compound, source, conventional cell volume
"ErB3Mo (P21/m, Z = 2, diffraction)", lab-measured, "113.1 Å³, or 11.31 Å³ per atom"
"Rb2SnBr6 (J1_1 (K2PtCl6 type), Fm-3m, 36 atoms per cell, diffraction)", lab-measured, "1191 Å³, or 33.08 Å³ per atom"
"H6C5N2 (I-4, 208 atoms per cell, 123 K, diffraction)", lab-measured, "2046 Å³, or 9.83 Å³ per atom"
"Co6Te5O16 (Pnma, 108 atoms per cell, diffraction)", lab-measured, "1462 Å³, or 13.54 Å³ per atom"
"NiAsS (gersdorffite, P213, Z = 4)", lab-measured, "184.1 Å³, or 15.34 Å³ per atom"
"Mn5Si2 (tetragonal, P41212, Z = 8)", lab-measured, "691.9 Å³, or 12.36 Å³ per atom"
"CuFeO2 (delafossite, R-3m, hexagonal axes, Z = 3, X-ray diffraction)", lab-measured, "135.1 Å³, or 11.26 Å³ per atom"
"AgSc (CsCl type, Pm-3m, Z = 1, 298 K)", lab-measured, "39.72 Å³, or 19.86 Å³ per atom"
"C8H4Cl2CuN2S4 (C2/m, 84 atoms per cell, 298 K, diffraction)", lab-measured, "1230 Å³, or 14.65 Å³ per atom"
"YbTe (Fm-3m, Z = 4, powder X-ray diffraction)", lab-measured, "256 Å³, or 32.01 Å³ per atom"
"PCl6I (tetragonal, P-421m, Z = 2, single crystal, X-ray diffraction)", lab-measured, "487 Å³, or 30.44 Å³ per atom"
"UBi (B1 (rock salt), Fm-3m, 8 atoms per cell)", lab-measured, "256.8 Å³, or 32.10 Å³ per atom"
"C14H14B2CuN2O8S4 (P-1, 45 atoms per cell, 298 K, diffraction)", lab-measured, "512.8 Å³, or 11.39 Å³ per atom"
"PrTi2Al20 (CeCr2Al20 type, Fd-3m, Z = 8, 298 K, X-ray diffraction)", lab-measured, "3191 Å³, or 17.34 Å³ per atom"
"LuB12 (UB12 type, Fm-3m, Z = 4)", lab-measured, "415.8 Å³, or 8.00 Å³ per atom"
"Li2RhF6 (P42/mnm, 18 atoms per cell, diffraction)", lab-measured, "194.9 Å³, or 10.83 Å³ per atom"
"MgSiO3 (Pbcn, 40 atoms per cell, 298 K, diffraction)", lab-measured, "430.3 Å³, or 10.76 Å³ per atom"
"PbCN2 (Pnma, 16 atoms per cell, 293 K, powder XRD)", lab-measured, "252.5 Å³, or 15.78 Å³ per atom"
"TlCdF3 (cubic perovskite, Pm-3m, Z = 1)", lab-measured, "84.89 Å³, or 16.98 Å³ per atom"
"PuB2 (AlB2 type, P6/mmm, 3 atoms per cell)", lab-measured, "34.5 Å³, or 11.50 Å³ per atom"
"TcAgO4 (I41/a, 24 atoms per cell, 100 K, diffraction)", lab-measured, "332.1 Å³, or 13.84 Å³ per atom"
"FeSe (P63/mmc, Z = 2, diffraction)", lab-measured, "68.08 Å³, or 17.02 Å³ per atom"
"CuMnSb (C1, F-43m, Z = 4)", lab-measured, "221.4 Å³, or 18.45 Å³ per atom"
"CeSn3 (Pm-3m, Z = 1, diffraction)", lab-measured, "104.6 Å³, or 26.14 Å³ per atom"
"HoPO4 (zircon, I41/amd, 24 atoms per cell)", lab-measured, "287.2 Å³, or 11.97 Å³ per atom"
"MnNbF6 (R-3, hexagonal axes, Z = 3, 4 K, diffraction)", lab-measured, "361.6 Å³, or 15.07 Å³ per atom"
"PdZr2 (C11b, I4/mmm, Z = 2)", lab-measured, "118.4 Å³, or 19.74 Å³ per atom"
"Mn3Cd2O8 (C2/m, Z = 2, diffraction)", lab-measured, "291.8 Å³, or 11.22 Å³ per atom"
"Ni3Ge (Cu3Au type, Pm-3m, 4 atoms per cell)", lab-measured, "44.97 Å³, or 11.24 Å³ per atom"
"Ba2ScPaO6 (Fm-3m, Z = 4, X-ray powder camera)", lab-measured, "624.8 Å³, or 15.62 Å³ per atom"
"Na2MgCrF7 (Imma, Z = 4, powder)", lab-measured, "539 Å³, or 12.25 Å³ per atom"
"EuO (Fm-3m, 8 atoms per cell, 10 K)", lab-measured, "134.8 Å³, or 16.85 Å³ per atom"